Computed values

Crystal; Symmetry; Case; Method; Result; lab value
C10H9NO3; P-1, triclinic; -; DFT-HSE06; calculated VBM–CBM gap 4.80 eV; -
La3AuN3; P4/mmm, tetragonal; +0.75% [100] uniaxial strain; r2SCAN+SOC; calculated VBM–CBM gap 0.00 eV; -
wurtzite boron phosphide; P6_3mc, hexagonal; under biaxial strain of -1% in the (0001) plane; TASK; calculated minimum direct energy gap 2.880 eV; BP (F-43m): smallest direct gap = 4.25 eV (film, photo- and electroreflectance)
Y2Pd2Zn3; C2/m; -; DFT-r2SCAN; "yttrium electric field gradient (V_zz) -3.59 ×10²¹ V/m²; η_Q(Y) 0.24; palladium electric field gradient (V_zz) 11.4 ×10²¹ V/m²; η_Q(Pd) 0.29; unsigned quadrupole coupling constant (QCC) of Pd 182 MHz; Pd NQR frequency ν_NQR (highest line) 53.7 MHz"; -
HgCd3Te4; P-4m2, tetragonal; Cd vacancy, 2f site at (0.5, 0.5, 0.25), at the chemical potential limit giving the lowest defect formation energy; r2SCAN+rVV10 with HSE06 band edges; "ΔE_f(q = +4) with the Fermi energy at the VBM 1.81 eV; ΔE_f(q = +3) with the Fermi energy at the VBM 1.32 eV; ΔE_f(q = +2) with the Fermi energy at the VBM 1.15 eV; ΔE_f(q = +1) with the Fermi energy at the VBM 1.69 eV; ΔE_f(q = 0) with the Fermi energy at the VBM 1.48 eV; ΔE_f(q = -1) with the Fermi energy at the VBM 1.80 eV"; -
double perovskite strontium aluminum tantalate; -; temperature: 300; DFT-r2SCAN; c-axis lattice thermal conductivity at 300 K from the Boltzmann transport equation with r2SCAN 9.44 W m⁻¹ K⁻¹; -
Ag2HgGeSe4; I-4, tetragonal; -; DFT-PBEsol; K_0 56 GPa; -
Na2Zn(SeO4)2·2H2O; P-1, triclinic; -; DFT-r2SCAN; "electronic contribution to the dielectric constant 2.71; lattice contribution to the static dielectric constant 5.12; RI 1.64; optical anisotropy Δn 0.056; reflectivity below the band gap 0.059; electronic polarizability volume 17.7 Å³ per formula unit"; -